{"formula": "Ir2RhV", "sg": "Amm2", "xc": "DFT-r2SCAN", "energy above hull [meV/atom]": 0.0, "cohesive energy [eV/atom]": 6.61, "states at Fermi level [per eV per atom]": 0.41, "unenhanced Sommerfeld coefficient [mJ/(mol K²)]": 3.84, "density [g/cm³]": 16.37, "formation energy with spin-orbit coupling [eV/atom]": -0.519}
{"formula": "InAuPtPd", "sg": "F-43m", "xc": "DFT-r2SCAN", "energy above hull [meV/atom]": 51, "cohesive energy [eV/atom]": 4.28, "states at Fermi level [per eV per atom]": 0.37, "unenhanced Sommerfeld coefficient [mJ/(mol K²)]": 3.48, "density [g/cm³]": 15.13, "formation energy with spin-orbit coupling [eV/atom]": -0.368}
{"formula": "Sc3InN2", "sg": "P63/mmc", "xc": "DFT-r2SCAN", "specific heat at 300 K [J/(g K)]": 0.455, "electrons part of heat capacity [J/(mol K)]": 1.2}
{"formula": "La2Ge2VN5", "sg": "P-421m", "xc": "PET-MAD, harmonic, on a structure that the potential relaxed and DFT didn't", "ratio of the lowest phonon gap's upper edge to its lower (1 if there is no gap) by a learned potential": 1.04, "zero-point energy by a learned potential [meV per atom]": 63.7, "vibrational entropy at 298 K by a learned potential [J/(mol K)]": 225}
{"formula": "RuCo2Zr6", "sg": "Immm", "xc": "DFT-r2SCAN", "energy above hull [meV/atom]": 60, "cohesive energy [eV/atom]": 5.79, "states at Fermi level [per eV per atom]": 0.92, "unenhanced Sommerfeld coefficient [mJ/(mol K²)]": 19.53, "density [g/cm³]": 7.47}
{"formula": "amorphous Co71B24Mo5", "xc": "DFT-r2SCAN", "remark": "a learned potential made the glass", "vibrational entropy at 300 K [k_B per atom]": 2.90, "zero-point energy [meV/atom]": 51.6}
{"formula": "double perovskite MoCoBa2O6", "xc": "r2SCAN+U", "isochoric heat capacity (50 K) [J/(mol K)]": 39, "isochoric heat capacity (100 K) [J/(mol K)]": 98, "isochoric heat capacity (200 K) [J/(mol K)]": 170, "isochoric heat capacity (298 K) [J/(mol K)]": 203, "isochoric heat capacity (600 K) [J/(mol K)]": 235, "isochoric heat capacity (1000 K) [J/(mol K)]": 244}
{"formula": "AlSc3Ag3Se8", "sg": "R-3m", "xc": "DFT-r2SCAN", "energy above hull [meV/atom]": 86, "cohesive energy [eV/atom]": 4.09, "states at Fermi level [per eV per atom]": 0.28, "unenhanced Sommerfeld coefficient [mJ/(mol K²)]": 10.1, "density [g/cm³]": 5.46}
{"formula": "FePt2Cu", "sg": "R-3m", "xc": "DFT-r2SCAN", "energy above hull [meV/atom]": 125, "cohesive energy [eV/atom]": 5.18, "states at Fermi level [per eV per atom]": 0.56, "unenhanced Sommerfeld coefficient [mJ/(mol K²)]": 5.32, "density [g/cm³]": 15.32, "formation energy with spin-orbit coupling [eV/atom]": -0.190, "experiment": "FePt2Cu (tulameenite, P4/mmm): density = 14.9 g/cm³"}
{"formula": "LaGe5", "sg": "Immm", "xc": "DFT-r2SCAN", "isochoric heat capacity (50 K) [J/(mol K)]": 66.6, "isochoric heat capacity (100 K) [J/(mol K)]": 115.2, "isochoric heat capacity (200 K) [J/(mol K)]": 139.2, "isochoric heat capacity (298 K) [J/(mol K)]": 144.6, "isochoric heat capacity (600 K) [J/(mol K)]": 148.2, "isochoric heat capacity (1000 K) [J/(mol K)]": 149.4}
{"formula": "amorphous (SiO2)0.829(B2O3)0.115(Na2O)0.043(Al2O3)0.013", "xc": "r2SCAN+rVV10", "remark": "a learned potential made the glass", "vibrational entropy at 300 K [k_B per atom]": 1.76, "zero-point energy [meV/atom]": 107}
{"formula": "WV(100) surface", "sg": "Cmmm", "case": "10.7 Å film", "xc": "PBEsol+DMFT", "electronic heat capacity coefficient γ [mJ/(mol K²)]": 14.634}
{"formula": "NbScSi(001) surface", "sg": "P4/nmm", "case": "14.6 Å film", "xc": "PBEsol+DMFT", "electronic heat capacity coefficient γ [mJ/(mol K²)]": 10.674}
{"formula": "CoScC2", "sg": "P4/nmm", "xc": "PBEsol+DMFT", "electronic heat capacity coefficient γ [mJ/(mol K²)]": 1.596}
{"formula": "Cr3Ge", "sg": "Fm-3m", "xc": "PBEsol+DMFT", "electronic heat capacity coefficient γ [mJ/(mol K²)]": 15.960}
{"formula": "In3V2Ti4N3", "sg": "C2/c", "xc": "DFT-r2SCAN", "energy above hull [meV/atom]": 50, "cohesive energy [eV/atom]": 5.18, "states at Fermi level [per eV per atom]": 0.51, "unenhanced Sommerfeld coefficient [mJ/(mol K²)]": 14.3, "density [g/cm³]": 6.74}
{"formula": "In4ZnPd5", "sg": "P4/mmm", "xc": "DFT-r2SCAN", "energy above hull [meV/atom]": 21, "cohesive energy [eV/atom]": 3.71, "states at Fermi level [per eV per atom]": 0.33, "unenhanced Sommerfeld coefficient [mJ/(mol K²)]": 7.8, "density [g/cm³]": 10.49}
{"formula": "Ga3AgCa3Ge2", "sg": "P-62m", "xc": "DFT-r2SCAN", "energy above hull [meV/atom]": 29, "cohesive energy [eV/atom]": 3.38, "states at Fermi level [per eV per atom]": 0.19, "unenhanced Sommerfeld coefficient [mJ/(mol K²)]": 3.96, "density [g/cm³]": 5.12}
{"formula": "NbO", "sg": "R-3m", "xc": "DFT-PBEsol", "lowest optical phonon at the zone centre (negative if imaginary) [cm⁻¹]": 252.8, "mean linear thermal expansion coefficient at 300 K [10⁻⁶/K]": 9.972, "thermal expansion coefficient across the c axis at 300 K [10⁻⁶/K]": 11.09, "thermal expansion coefficient along the c axis at 300 K [10⁻⁶/K]": 7.730, "mean Grüneisen parameter at 300 K": 2.468, "heat capacity at constant pressure at 300 K [J/(mol K)]": 43.52, "experiment": "NbO (Pm-3m): linear thermal expansion coefficient = 4.8 10⁻⁶/K (295 to 1123 K, quoted in a table), heat capacity = 9.86 cal/(mol K) (298 K)"}
{"formula": "Pu2CuBaN4", "sg": "Cmcm", "xc": "DFT-r2SCAN", "energy above hull [meV/atom]": 0.0, "cohesive energy [eV/atom]": 5.02, "states at Fermi level [per eV per atom]": 0.18, "unenhanced Sommerfeld coefficient [mJ/(mol K²)]": 3.52, "density [g/cm³]": 10.16, "formation energy with spin-orbit coupling [eV/atom]": -1.106}
{"formula": "Zn14AgPd", "sg": "P4/mmm", "xc": "DFT-r2SCAN", "energy above hull [meV/atom]": 46, "cohesive energy [eV/atom]": 1.80, "states at Fermi level [per eV per atom]": 0.28, "unenhanced Sommerfeld coefficient [mJ/(mol K²)]": 10.6, "density [g/cm³]": 8.27}
{"formula": "Ta2NbRu", "sg": "P4/mmm", "case": "-0.75% biaxial strain in the (100) plane", "xc": "PBEsol+DMFT", "electronic heat capacity coefficient γ [mJ/(mol K²)]": 5.188}
{"formula": "CdEr2Ge2", "sg": "P4/mbm", "xc": "DFT-r2SCAN", "energy above hull [meV/atom]": 0.0, "states at Fermi level [per eV per atom]": 0.27, "unenhanced Sommerfeld coefficient [mJ/(mol K²)]": 3.20, "density [g/cm³]": 9.11}
{"formula": "Rh5Ca2B2Sb", "sg": "P4/mbm", "xc": "DFT-r2SCAN", "energy above hull [meV/atom]": 35, "cohesive energy [eV/atom]": 5.29, "states at Fermi level [per eV per atom]": 0.45, "unenhanced Sommerfeld coefficient [mJ/(mol K²)]": 10.6, "density [g/cm³]": 8.41, "formation energy with spin-orbit coupling [eV/atom]": -0.652}
{"formula": "AlBa2LiGe2", "sg": "Ibam", "xc": "r2SCAN+rVV10, quasi-harmonic to first order, at constant pressure, with the electrons' part, if any", "heat capacity at constant pressure at 300 K by r2SCAN [J/(mol K)]": 143.4}
{"formula": "IrSrBa2O6", "sg": "C2/m", "xc": "DFT-r2SCAN", "isochoric heat capacity (50 K) [J/(mol K)]": 61, "isochoric heat capacity (100 K) [J/(mol K)]": 115, "isochoric heat capacity (200 K) [J/(mol K)]": 176, "isochoric heat capacity (298 K) [J/(mol K)]": 206, "isochoric heat capacity (600 K) [J/(mol K)]": 236, "isochoric heat capacity (1000 K) [J/(mol K)]": 244}
{"formula": "Sc6BiSb2As3", "sg": "C2/m", "xc": "DFT-r2SCAN", "energy above hull [meV/atom]": 25, "cohesive energy [eV/atom]": 4.63, "states at Fermi level [per eV per atom]": 0.16, "unenhanced Sommerfeld coefficient [mJ/(mol K²)]": 4.7, "density [g/cm³]": 5.67, "formation energy with spin-orbit coupling [eV/atom]": -1.287}
{"formula": "Ba2NiPdO5", "sg": "P-1", "xc": "PET-OMat, harmonic, on a structure that the potential relaxed and DFT didn't", "ratio of the lowest phonon gap's upper edge to its lower (1 if there is no gap) by a learned potential": 1.06, "zero-point energy by a learned potential [meV per atom]": 53.5, "vibrational entropy at 298 K by a learned potential [J/(mol K)]": 225.9}
{"formula": "Al2Co3V", "sg": "P4/mmm", "xc": "DFT-r2SCAN", "energy above hull [meV/atom]": 59, "cohesive energy [eV/atom]": 4.75, "states at Fermi level [per eV per atom]": 0.40, "unenhanced Sommerfeld coefficient [mJ/(mol K²)]": 5.70, "density [g/cm³]": 6.65}
{"formula": "PbAgCe", "sg": "P63mc", "xc": "DFT-r2SCAN", "energy above hull [meV/atom]": 0.0, "cohesive energy [eV/atom]": 3.76, "states at Fermi level [per eV per atom]": 0.04, "unenhanced Sommerfeld coefficient [mJ/(mol K²)]": 0.27, "density [g/cm³]": 9.41, "formation energy with spin-orbit coupling [eV/atom]": -0.551}
{"formula": "Pd7La3Si4", "sg": "C2/m", "xc": "DFT-r2SCAN", "energy above hull [meV/atom]": 66, "cohesive energy [eV/atom]": 5.10, "states at Fermi level [per eV per atom]": 0.44, "unenhanced Sommerfeld coefficient [mJ/(mol K²)]": 14.4, "density [g/cm³]": 8.14}
{"formula": "Al3Ni2Mg2", "sg": "C2/m", "xc": "DFT-r2SCAN", "energy above hull [meV/atom]": 67, "cohesive energy [eV/atom]": 3.75, "states at Fermi level [per eV per atom]": 0.28, "unenhanced Sommerfeld coefficient [mJ/(mol K²)]": 4.62, "density [g/cm³]": 3.80}